Values from experiment

[experimental] ZnH8C3N2O6 (Pna21, Z = 4, 110 K, diffraction): volume of the unit cell = 767.6 Å³
[experimental] Cr2As (tetragonal, P4/nmm, Z = 2): volume of the unit cell = 82.49 Å³
[experimental] Fe (α (bcc), Im-3m, 2 atoms per cell, 298 K, ferromagnetic, slight tetragonality neglected): volume of the unit cell = 23.57 Å³
[experimental] Rb3Cr2Br9 (P63/mmc, Z = 2, single crystal, 296 K, single-crystal X-ray diffraction): volume of the unit cell = 870.9 Å³
[experimental] Ca3AsN (Pnma, Z = 4, diffraction): volume of the unit cell = 431.8 Å³
[experimental] Be3P2 (α, Ia-3, Z = 16): volume of the unit cell = 1046 Å³
[experimental] TbGa3 (Pm-3m, Z = 1, diffraction): volume of the unit cell = 78.68 Å³
[experimental] TbRhIn5 (P4/mmm, Z = 1, single crystal, single-crystal X-ray diffraction): volume of the unit cell = 156.9 Å³
[experimental] Pt3Al (Cu3Au type, Pm-3m, Z = 1): volume of the unit cell = 58.23 Å³
[experimental] CuInSe2 (chalcopyrite, I-42d, 16 atoms per cell, 298 K): volume of the unit cell = 386.9 Å³
[experimental] CaMgSi (Pnma, 12 atoms per cell): volume of the unit cell = 275.7 Å³
[experimental] Mn3HgN (Pm-3m, 5 atoms per cell, 295 K): volume of the unit cell = 67.52 Å³
[experimental] Rh3Ti (Cu3Au type, Pm-3m, 4 atoms per cell): volume of the unit cell = 55.83 Å³
[experimental] AlBMo (Cmcm, 12 atoms per cell, diffraction): volume of the unit cell = 139.3 Å³
[experimental] BH12C6BrN2O4 (P1, 26 atoms per cell, 293 K, diffraction): volume of the unit cell = 282 Å³
[experimental] ZrPd2Al (Fm-3m, Z = 4, polycrystal, powder X-ray diffraction): volume of the unit cell = 261.4 Å³
[experimental] Na4SnS4 (P-421c, 18 atoms per cell, powder X-ray diffraction): volume of the unit cell = 428.4 Å³
[experimental] Tl2Ba2Ca2Cu3O10 (2223, tetragonal, I4/mmm, 38 atoms per cell): volume of the unit cell = 528.6 Å³
[experimental] HoPdIn (Fe2P type, P-62m, Z = 3): volume of the unit cell = 190.9 Å³
[experimental] KInTe2 (I4/mcm, 16 atoms per cell, 296 K, diffraction): volume of the unit cell = 540.5 Å³
[experimental] ScH5CPO4F (P212121, Z = 4, 93 K, diffraction): volume of the unit cell = 530.8 Å³
[experimental] La3Si2Cl3O7 (P21, Z = 2, 293 K, diffraction): volume of the unit cell = 488.5 Å³
[experimental] ZrGe2Rh (Pbam, Z = 12, diffraction): volume of the unit cell = 794.9 Å³
[experimental] Er2Mn2O7 (Fd-3m, Z = 8): volume of the unit cell = 963 Å³